Simulation summary

Compound, Space group, Theory, Remark, Heat capacity at constant pressure at room temperature (r2SCAN) [J/(mol K)], observed
spinel Mg2SiO4, -, "r²SCAN, quasi-harmonic to first order, at constant pressure, with the electrons' part, if any", -, 116.2, "heat capacity 114.7 J/(mol K) (301 K, thermal relaxation calorimetry)"
orthorhombic perovskite InLaO3, -, "r²SCAN, quasi-harmonic to first order, at constant pressure, with the electrons' part, if any", -, 105.5, -
zinc-blende GeSi, -, "r²SCAN, quasi-harmonic to first order, at constant pressure, with the electrons' part, if any", -, 43.0, -
GaTi4C3 MAX phase, -, "r²SCAN, quasi-harmonic to first order, at constant pressure, with the electrons' part, if any", -, 150.4, -
MgNa6Cl8 Suzuki phase, -, "r²SCAN, quasi-harmonic to first order, at constant pressure, with the electrons' part, if any", -, 372, -
Ti5Te4, I4/m, "r²SCAN, quasi-harmonic to first order, at constant pressure, with the electrons' part, if any", -, 221.4, -
MoLa6O12, R-3, "r²SCAN, quasi-harmonic to first order, at constant pressure, with the electrons' part, if any", -, 403, -
Ni2LaP2, I4/mmm, "r²SCAN, quasi-harmonic to first order, at constant pressure, with the electrons' part, if any", relaxed again to a c axis 9% longer than its try's, 117.5, -
InRhAu2, P4/mmm, "r²SCAN, quasi-harmonic to first order, at constant pressure, with the electrons' part, if any", -, 101.6, -
Hf2ScN3, P-3m1, "r²SCAN, quasi-harmonic to first order, at constant pressure, with the electrons' part, if any", -, 119.4, -
GeSi3S8, P-4, "r²SCAN+rVV10, quasi-harmonic to first order, at constant pressure, with the electrons' part, if any", -, 250, -
TbB3O6, Pca21, "r²SCAN, quasi-harmonic to first order, at constant pressure, with the electrons' part, if any", -, 133, -
Th2Zn17-type Al2Fe15Sm2, R-3m, "r²SCAN, quasi-harmonic to first order, at constant pressure, with the electrons' part, if any", -, 456, -
WAl2N4, R-3, "r²SCAN, quasi-harmonic to first order, at constant pressure, with the electrons' part, if any", -, 112.0, -